First-principles data

When PuAuBaTe₃ (Cmcm) is calculated with r²SCAN+rVV10 shifted to the HSE06 gap, the refractive index at long wavelengths is 2.92, the electronic permittivity is 8.53, the refractive index at 589 nm is 3.03, the birefringence at long wavelengths is 0.146, the birefringence at 589 nm is 0.300 and the onset of direct absorption at 1 per μm is 1.60 eV.

We ran DFT-r2SCAN on InPtLi₂ (F4̄3m) and found that its electron phonon coupling lambda is 0.41, its three lowest branches share of lambda is 61 %, its superconducting temperature is 0.20 K, its superconducting temperature anisotropic is 0.22 K, its superconducting temperature by McMillan's formula is 0.26 K and its superconducting temperature by Allen and Dynes formula is 0.27 K.

When Al₃SnB₄O₁₂ (R32) is calculated with DFT-r2SCAN, the nearest neighbours (B–O) is 1.37 Å, the nearest neighbours (Al–O) is 1.87 Å and the nearest neighbours (Sn–O) is 2.32 Å.

When Ti₃Te₄ (C2/m) (3 GPa) is calculated with DFT-PBEsol, the computed band gap is 0.00 eV.

When LaNiO2 (P4/mmm) (-3% biaxial strain in the (100) plane, other dimensions held) is calculated with LDA (VWN), the net magnetic moment is 0.00 μB/atom.

When interstitial Ca in CaF2 (Fm-3m) is calculated with DFT-HSE06, the transition level above valence band (+2/+1) is 8.42 eV, the transition level below conduction band (+2/+1) is 1.03 eV, the transition level above valence band (+1/0) is 9.34 eV and the transition level below conduction band (+1/0) is 0.11 eV.

As measured, MnRh2Ge (Fm-3m) has a net moment of 1.16 μB/atom. When Heusler MnRh₂Ge is calculated with r²SCANh, the net magnetic moment is 1.26 μB/atom.

We ran HSE03 on IrMo₂Si₃ (P4/mmm) ((110) biaxial strain, ε = +1%) and found that its computed band gap is 0.00 eV.

When Pt5Zn6 (Immm) is calculated with DFT-r2SCAN, the width of hyperbolic range is 0.00 eV and the mean interband ε2 from 800 to 2500 nm is 36.

We ran Boltzmann equation in PET-MAD, on a structure that the potential relaxed and DFT didn't on V₂MgO₆ (C2/m) (temperature: 300) and found that its share of the lattice thermal conductivity that is tunnelling between modes at 300 K by the Boltzmann equation in a learned potential is 11.96 %, its share of the heat-carrying phonons' scattering that is by four-phonon collisions at 300 K by the Boltzmann equation in a learned potential is 8.1 %, its free path beyond which half of the heat is carried at 300 K by the Boltzmann equation in a learned potential is 4.6 nm, its lattice thermal conductivity along a at 300 K by the Boltzmann equation in a learned potential is 4.18 W/(m K), its lattice thermal conductivity along b at 300 K by the Boltzmann equation in a learned potential is 6.29 W/(m K) and its lattice thermal conductivity along c at 300 K by the Boltzmann equation in a learned potential is 3.94 W/(m K).

When HgMg₂F₆ (P3̄1m) is calculated with DFT-r2SCAN, the hole mass (in the ab plane) is 2.3 m_e and the hole mass (along c) is 1.4 m_e.

We ran DFT-r2SCAN on Ni₂CaAs₂ (P4/nmm) and found that its states at the Fermi level is 0.57 per eV per atom.